Computed values

Ca2ZnO3 [Immm] by HSE06 hybrid DFT -> computed band gap 4.43 eV
cesium hexafluorohafnate [P-3m1] by optB86b-vdW -> computed band gap 7.47 eV
KBaSb [F-43m] by HSE06 hybrid DFT -> computed band gap 1.77 eV
PbBi7O8Cl8 [P4mm] by HSE06+D3 -> computed band gap 0.71 eV
KDySiS4 [P21] by HSE06 hybrid DFT (remark: 4f levels left out) -> computed band gap 3.88 eV
PuCBr [C2/m] by HSE06 hybrid DFT -> computed band gap 0.00 eV
V2W [Fmmm] by HSE06 hybrid DFT -> computed band gap 0.00 eV
CaNi2F6 [P-31m] by r2SCAN+U -> computed band gap 5.29 eV
Ca2AgCd [P4/mmm] by HSE06 hybrid DFT -> computed band gap 0.00 eV
MnGeF4 [C2/c] by HSE06 hybrid DFT -> computed band gap 4.33 eV
ZnAlON [Pca21] by HSE06 hybrid DFT -> computed band gap 2.72 eV
calcium selenate [I41/amd] by GW (G0W0@HSE06) -> computed band gap 7.62 eV
BaNbO2N [Pmc21] by r2SCAN meta-GGA -> computed band gap 2.04 eV; vs observed: BaNbO2N (alloy, Pm-3m): band gap = 1.7 eV
Rb2MoCl6 [R-3m] by HSE06 hybrid DFT -> computed band gap 1.50 eV
M23C6-type Mo2Cr21C6 by r2SCAN meta-GGA -> computed band gap 0.00 eV
CsZn4Sb3O12 [R3] by HSE06 hybrid DFT -> computed band gap 3.53 eV
K2ThAu2Te4 [C2/m] by r2SCAN50 -> computed band gap 3.16 eV
LiPd2Si [Fm-3m] by HSE06 hybrid DFT -> computed band gap 0.00 eV
MoWC2 [P63/mmc] by r2SCAN meta-GGA -> computed band gap 0.00 eV; vs observed: MoWC2 (hexagonal, P-6m2): band gap = 0 eV (a metal, no gap)
Zr3Ru2Pt [P4/mmm], under biaxial strain of +1% in the (001) plane by LAK -> computed band gap 0.00 eV
rhombohedral molybdenum disulfide, under uniaxial strain of +2% in the [1-100] direction by LDA+SOC -> computed band gap 0.64 eV
NdPaC2 [P2/m] by HSE06 hybrid DFT (remark: 4f levels left out) -> computed band gap 0.00 eV
Rb2PdTe3O12 [R-3m] by HSE06 hybrid DFT -> computed band gap 2.96 eV
Sr2CeNpS6 [P21/c] by r2SCAN+rVV10 -> computed band gap 0.76 eV